DFT results

crystal, space group, case, experiment, theory, remark, result
3R-NbS2, R3m, +3% shear strain between [11-20] and [0001], -, optB86b-vdW, -, density of states within about 0.2 eV of the Fermi level 0.931 states/eV per atom; mean Fermi velocity 2.266 10⁵ m/s; energy relative to the unstrained cell 0.568 meV/atom; shear stress 0.319 GPa
Al5Ti4Ru, "P4/mmm, no. 123", -, -, r2SCAN+SOC, -, density of states within about 0.2 eV of the Fermi level 0.758 states/eV per atom
AlInZnZr, "Pmmm, no. 47", -, -, MS-B86bl, -, density of states within about 0.2 eV of the Fermi level 0.260 states/eV per atom; mean Fermi velocity 8.158 10⁵ m/s
CaLi2In, Fm-3m, -, -, AM05, -, density of states within about 0.2 eV of the Fermi level 0.663 states/eV per atom; mean Fermi velocity 4.083 10⁵ m/s
TlGeP, "P3m1, no. 156", -, -, PBEsol, -, density of states within about 0.2 eV of the Fermi level 0.044 states/eV per atom; shear modulus (Hill average) 31.13 GPa; Young's modulus (Hill average) 78.88 GPa; elastic constant C11 100.5 GPa; elastic constant C12 34.57 GPa; elastic constant C13 29.28 GPa
Au3V2, "P4/nmm, no. 129", -, -, PBEsol, "doubtful: the cells may be in different spin or electronic states, so their differences needn't come from the stated change", density of states within about 0.2 eV of the Fermi level 0.887 states/eV per atom; spin polarisation near the Fermi level 30.96 %
AlCo3W2, "Cmmm, no. 65", "biaxial ε∥ = -3.6%, (001) plane", -, HSE06, -, "density of states within about 0.2 eV of the Fermi level 0.364 states/eV per atom; energy relative to the unstrained cell 52.64 meV/atom; mean in-plane stress, positive in tension -19.49 GPa"
SnCuNi2, "Fm-3m, no. 225", strained +3% in shear between [110] and [001], -, PBEsol, -, density of states within about 0.2 eV of the Fermi level 0.538 states/eV per atom; mean Fermi velocity 6.184 10⁵ m/s; energy relative to the unstrained cell 3.551 meV/atom; shear stress 2.980 GPa
Sn6Au3Pd(11-20) surface, "P3m1, no. 156", t_film = 9.0 Å, -, optPBE-vdW, doubtful, density of states within about 0.2 eV of the Fermi level 0.364 states/eV per atom
Al3Ir2Nb, "P4/mmm, no. 123", -, -, PBEsol, -, density of states within about 0.2 eV of the Fermi level 0.234 states/eV per atom; shear modulus (Hill average) 111.5 GPa; Young's modulus (Hill average) 283.0 GPa; elastic constant C11 381.5 GPa; elastic constant C12 116.0 GPa; elastic constant C13 146.1 GPa
BaHgP, P63/mmc, -, -, HSE06, -, density of states within about 0.2 eV of the Fermi level 0.714 states/eV per atom
BiSc, "P213, no. 198", -, -, vdW-DF-cx, -, density of states within about 0.2 eV of the Fermi level 0.727 states/eV per atom
AgIrSr2C, "P4/mmm, no. 123", -, -, LDA, -, density of states within about 0.2 eV of the Fermi level 0.361 states/eV per atom
IrCoW2Si2, "R-3m, no. 166", fixed W2CoNiSi2 cell, -, r2SCAN+rVV10, -, density of states within about 0.2 eV of the Fermi level 0.507 states/eV per atom
AgRuLu2C, "P4/mmm, no. 123", -, -, LAK, -, density of states within about 0.2 eV of the Fermi level 0.454 states/eV per atom
Cu5Ni4(110) surface, "I4/mmm, no. 139", t_film = 10.5 Å, -, r2SCAN, -, density of states within about 0.2 eV of the Fermi level 0.798 states/eV per atom; spin polarisation near the Fermi level -61.46 %; largest spin moment on one atom 0.822 μB
Pt2Si, "I4/mmm, no. 139", -, -, r2SCAN, -, density of states within about 0.2 eV of the Fermi level 0.236 states/eV per atom; mean Fermi velocity 11.14 10⁵ m/s
Pb2Se3, R-3c, -0.5% biaxial strain in the (0001) plane, -, rev-vdW-DF2, -, "density of states within about 0.2 eV of the Fermi level 0.945 states/eV per atom; energy relative to the unstrained cell 0.261 meV/atom; mean in-plane stress, positive in tension -0.202 GPa"
MgAuSb, F-43m, -, -, HSEsol, -, density of states within about 0.2 eV of the Fermi level 0.098 states/eV per atom
In2Au3PdCa2, "P3m1, no. 156", "biaxial ε∥ = +1%, (0001) plane", -, r2SCAN, -, "density of states within about 0.2 eV of the Fermi level 0.453 states/eV per atom; energy relative to the unstrained cell 2.054 meV/atom; mean in-plane stress, positive in tension 1.442 GPa"
NiAs-type TiSe, P63/mmc, "(11-20) surface, 5.0 Å film", -, v2-sregTM, -, density of states within about 0.2 eV of the Fermi level 1.004 states/eV per atom
GaNi2La2, "Immm, no. 71", fixed Y2Ni2Ga cell, -, LDA+U+SOC, -, density of states within about 0.2 eV of the Fermi level 0.720 states/eV per atom
CuZn2, "P4/nmm, no. 129", "biaxial ε∥ = -1.2%, (001) plane", -, HISS, -, "density of states within about 0.2 eV of the Fermi level 0.167 states/eV per atom; energy relative to the unstrained cell -0.012 meV/atom; mean in-plane stress, positive in tension -0.167 GPa"
Pt3Ru2, "R-3m, no. 166", "biaxial ε∥ = +1.6%, (0001) plane", -, PBEsol, -, "density of states within about 0.2 eV of the Fermi level 1.119 states/eV per atom; energy relative to the unstrained cell 13.79 meV/atom; mean in-plane stress, positive in tension 9.085 GPa"
Al3Cu2NiZrSc2, "Amm2, no. 38", "biaxial ε∥ = +2.25%, (100) plane", -, TASK, -, density of states within about 0.2 eV of the Fermi level 0.387 states/eV per atom
Fe7Co2, "P-31m, no. 162", -, -, PBEsol, -, density of states within about 0.2 eV of the Fermi level 1.567 states/eV per atom
UBi2, P4/nmm, -, ordered moment 2.1 μB (for U), TASK, not the ground state, density of states within about 0.2 eV of the Fermi level 1.084 states/eV per atom; spin polarisation near the Fermi level 67.46 %; largest spin moment on one atom 2.334 μB
Nb3Zr2Hf2N7(001) surface, "C2/m, no. 12", t_film = 14.0 Å, -, HSE06, -, density of states within about 0.2 eV of the Fermi level 0.257 states/eV per atom
L12 Ni3Ge, -, -, -, LAK, -, density of states within about 0.2 eV of the Fermi level 0.639 states/eV per atom; mean Fermi velocity 1.478 10⁵ m/s
Fe2BC, "Amm2, no. 38", -, -, r2SCAN+rVV10, -, density of states within about 0.2 eV of the Fermi level 0.464 states/eV per atom; mean Fermi velocity 3.363 10⁵ m/s; spin polarisation near the Fermi level -47.36 %; largest spin moment on one atom 2.714 μB
Cu2Nb, "I4/mmm, no. 139", -, -, r2SCAN, -, density of states within about 0.2 eV of the Fermi level 0.701 states/eV per atom; mean Fermi velocity 5.765 10⁵ m/s; shear modulus (Hill average) 56.59 GPa; Young's modulus (Hill average) 152.6 GPa; elastic constant C11 225.7 GPa; elastic constant C12 136.1 GPa
NiSi2, "Fm-3m, no. 225", strained +2.25% in shear between [110] and [001], -, LDA, -, density of states within about 0.2 eV of the Fermi level 0.298 states/eV per atom; mean Fermi velocity 6.615 10⁵ m/s; energy relative to the unstrained cell 1.629 meV/atom; shear stress 1.849 GPa